First-principles data

HSE06 run on Li₃PdGa₂Al₃ in No. 189 finished: formation energy = -0.4 eV/atom
r²SCAN run on TiCrFeGa in No. 216 finished: energy above hull = 58 meV/atom, cohesive energy = 4.14 eV/atom, density = 7.10 g/cm³
HSE06 run on hexagonal zinc telluride in No. 186 finished: calculated least direct gap = 2.18 eV, calculated band gap with spin-orbit coupling = 1.87 eV, density = 5.51 g/cm³, energy above competing phases = 6 meV/atom; vs expt.: ZnTe (P63mc): band gap 2.3 eV (nanostructure, micro-photoluminescence of single nanowires at room temperature); ZnTe (sphalerite type, F-43m): density 5.641 g/cm³ (298 K, X-ray diffraction)
r²SCAN run on Al3P2As in Imm2, +1.6% biaxial strain in the (001) plane finished: volume = 22 Å³/atom
MACE-MPA-0 (a learned potential that was trained on PBE), at its own relaxed structure and not DFT's run on cotunnite-type SrH2 in Pnma finished: volume = 15 Å³/atom; vs expt.: volume 14.93 Å³/atom (293 K, diffraction)
r2SCAN+rVV10 with HSE06 band edges run on Pnma GeSe(001) on C2/c BiVO4(010) finished: valence offset (film less substrate) = 2.48 eV
r2SCAN+rVV10 run on Mo₂Se₃S in No. 156, for T = 300 K finished: cubic forces at classical thermal displacements percent of harmonic = 12, four phonon percent of heat carrying phonons scattering = 2, tunnelling percent of conductivity = 0.00
r2SCAN+rVV10 run on C6H18N2O6S2Zn in C2/c finished: distance to the next valence band = 0.00 eV
HSE06 + spin-orbit coupling run on Ta₂PdS₆ in No. 12, n-type conduction finished: Seebeck coefficient at 300 K (doping 1e+18 per cm³) = -585 μV/K, Seebeck coefficient at 300 K (doping 1e+19 per cm³) = -410 μV/K, Seebeck coefficient at 300 K (doping 1e+20 per cm³) = -212 μV/K, Seebeck coefficient at 300 K (doping 1e+21 per cm³) = -38 μV/K
r2SCAN+U+rVV10 run on anatase titanium dioxide in No. 141 finished: density = 3.88 g/cm³, energy above competing phases = 10 meV/atom; vs expt.: density 3.84 g/cm³ (anatase, theoretical density)
r2SCAN+rVV10 with HSE06 band edges run on CuAu-ordered InAlAs₂ in No. 115, native Al interstitial (remark: further charges may be stable) finished: unpaired electrons (charge +3) = 0.00, unpaired electrons (charge +2) = 1, unpaired electrons (charge +1) = 0.00
r2SCAN + spin-orbit coupling run on BaCdGe in P63/mmc (remark: The undoped crystal's own electrons and holes change the coefficient by 10 μV/K or more up to 10²⁰ per cm³ at 300 K, up to 10²⁰ at 600 K and up to 10²⁰ at 900 K, and the second set's often at heavier doping and lower temperature too. Those values, of which some even have their sign reversed, hang on the overlap, and on giving electrons and holes the same relaxation time. r2SCAN can close a real gap. HSE06 gives these bands no gap) finished: undoped Seebeck coefficient (a, 300 K) = -4 μV/K, undoped Seebeck coefficient (a, 600 K) = 3 μV/K, undoped Seebeck coefficient (a, 900 K) = 7 μV/K, undoped Seebeck coefficient (c, 300 K) = -42 μV/K, undoped Seebeck coefficient (c, 600 K) = -61 μV/K, undoped Seebeck coefficient (c, 900 K) = -73 μV/K
GGA-PBEsol run on HfSi₇ in No. 225 finished: formation energy = 0.1 eV/atom
r2SCAN+rVV10 with HSE06 band edges run on Ca₂SiO₄ (100)/hexagonal CdSe (11-20) stack finished: valence offset (film less substrate) = -1.46 eV, conduction offset (film less substrate) = 3.01 eV
r²SCAN run on Mg3Nb6O11 in P-3m1 finished: nearest neighbours (Mg–O) = 1.97 Å, nearest neighbours (Nb–O) = 2.08 Å
HSE06 run on UAm₂N₄ in No. 55 finished: calculated band gap = 1.0 eV
HISS run on CrPt₅ in No. 189 (remark: not the ground state) finished: volume = 15 Å³/atom
HSE06 run on Bi₁₇W₃O₃₄ in No. 1 finished: calculated band gap = 1.3 eV
SevenNet-0 (machine-learned potential) run on SrCaPd8Sn4 in I422 finished: shear modulus (Hill average) = 17.06 GPa, Young's modulus (Hill average) = 48.60 GPa, elastic constant C11 = 124.2 GPa, elastic constant C12 = 88.78 GPa, elastic constant C13 = 95.23 GPa, elastic constant C33 = 166.8 GPa
HSE06 run on zinc-blende InP in F-43m, Se on P's site (remark: further charges may be stable) finished: transition level below conduction band (+1/0) = 0.00 eV; vs expt.: InP (F-43m): defect level below the conduction band 7 meV (for Se, donor)
r2SCAN+SOC run on L12 Fe₃Ga finished: density of states within about 0.2 eV of the Fermi level = 0.374 states/eV per atom, largest spin moment on one atom = 2.511 μB, largest orbital moment on one atom, in size = 0.045 μB; vs expt.: Fe3Ga (Fm-3m): ordered moment 2.5 μB (for Fe)
r²SCAN run on ZrFe₄Ni in No. 216 finished: volume = 13 Å³/atom
r2SCAN+rVV10 run on YGaBr in No. 164 finished: formation energy = -1.4 eV/atom
r²SCAN run on NaCaAsO₄ in No. 62, (010) slab, outermost layer half a plane of Na, subsurface O finished: outer atoms move out from slab middle (Na) = 0.03 Å